First-principles data

- Ba1 Ga2 O4 [Ama2], temperature: 300: r2SCAN share of the heat-carrying phonons' scattering that is by four-phonon collisions at 300 K by the Boltzmann equation in r2SCAN 26 %, free path beyond which half of the heat is carried at 300 K by the Boltzmann equation in r2SCAN 2.5 nm
- Gd2OsIr3 [R-3m]: r2SCAN bulk modulus 206 GPa
- hexagonal NiSe [P63/mmc]: PBE volume 15.5 Å³/atom; vs experiment: volume = 15.51 Å³/atom (diffraction)
- zinc-blende InP [F-43m]: rSCAN calculated smallest direct gap 1.024 eV; vs experiment: band gap = 1.29 eV (zinc-blende)
- Sn3SeS2 [P31]: r2SCAN net magnetic moment 0.00 μB/atom
- Ba1 Fe1 H7 Na1 [C2221]: r2SCAN density 3.26 g/cm³, energy above competing phases -2 meV/atom, cohesive energy 2.74 eV/atom
- Co1 Mg1 O6 Si2 [C2/c]: r²SCAN+U largest atomic moment 2.58 μB, magnetisation 0.00 T, lead of parallel spins over the best other order -1 meV per magnetic atom
- Bi1 Ir1 Se1 [Pca21]: HSE06 calculated least direct gap 1.45 eV
- Ge2 K1 Pt4 [Cmmm]: r2SCAN volume 18.3 Å³/atom
- Ir1 Sc2 [I4/mcm]: r2SCAN density 7.77 g/cm³, energy above competing phases 26 meV/atom, cohesive energy 5.89 eV/atom, states at Fermi level 0.98 per eV per atom
- Ag3 Cl4 K1 [Pm-3m]: PBEsol mean electronic relative permittivity 4.603, long-wavelength refractive index (mean over directions) 2.146, birefringence (extraordinary less ordinary index) 0.000
- Sb2 Sn2 Te5 [P-3m1]: r²SCAN+rVV10 volume 32.3 Å³/atom
- Ca1 P6 [Pm-3m]: PBEsol lowest optical phonon at the zone centre (negative if imaginary) -167.9 cm⁻¹
- Mg2 Sb2 Sr1 [P-3m1], (0001) biaxial strain, ε_∥ = +2%, ε_⊥ = 0: HSE06@PBE calculated band gap 1.38 eV
- ZrBCl [P-3m1]: r²SCAN, for the best-conducting or the mean polarisation energy of the lowest plasmon for the best-conducting or the mean polarisation 21.93 eV
- VCrIr6 [Fm-3m]: PBEsol volume 13.6 Å³/atom
- MgHgS2 [P-4m2], on the lattice of CdHgS2: HSEsol calculated smallest direct gap 1.896 eV
- SrUN2 [R-3m]: r2SCAN volume 16.6 Å³/atom
- Cl7 Co2 Fe1 [C2/m]: r²SCAN+U density 3.03 g/cm³, energy above competing phases 15 meV/atom
- O4 Sc1 Ta1 [P-4m2]: PBE hole mass (harmonic mean over directions) 1.311 m_e
- Co5 Cu2 Ni1 [P4/mmm]: LDA net magnetic moment 1.02 μB/atom
- Gd1 Li1 S2 [R-3m]: r2SCAN net magnetic moment 0.00 μB/atom
- Cd2 Mg1 Sc1 [Fm-3m]: r2SCAN net magnetic moment 0.00 μB/atom
- wurtzite BP, (0001) biaxial strain, ε_∥ = +2%, ε_⊥ = 0: PET-OMAD-S (machine-learned potential) lowest optical phonon at the zone centre (negative if imaginary) 189.6 cm⁻¹
- La1 Ru2 Si2 [I4/mmm]: linear response in PBEsol electron-phonon coupling λ 0.25
- copper deposited at 0.001 monolayers per second on the (100) face of copper at 270 K: PBE terrace barrier 0.553 eV
- Br1 I3 K4 [Pm-3m]: PBE net magnetic moment 0.00 μB/atom
- BaMg2BeSe4 [Ama2]: HSEsol calculated band gap 3.15 eV
- Br2 Sn1 [Pnma]: r²SCAN+rVV10 volume 30.8 Å³/atom
- B5 Be1 Ce1 [I4/mmm]: r2SCAN formation energy -0.39 eV/atom
- Ho1 In1 Mg1 [P-62m]: a learned potential, quasi-harmonic to first order, on a structure that the potential relaxed and DFT didn't mean linear thermal expansion at 300 K by a learned potential 13.8 10⁻⁶/K, mean linear thermal expansion from 300 to 1000 K by a learned potential 14.3 10⁻⁶/K, mean Grüneisen parameter at 300 K by a learned potential 1.52, thermal pressure coefficient at 300 K by a learned potential 2.45 MPa/K, thermal expansion along a at 300 K by a learned potential 15.3 10⁻⁶/K, thermal expansion along b at 300 K by a learned potential 15.3 10⁻⁶/K
- Gd2 Ir3 Ni1 Si4 [P-4m2]: r2SCAN net magnetic moment 0.00 μB/atom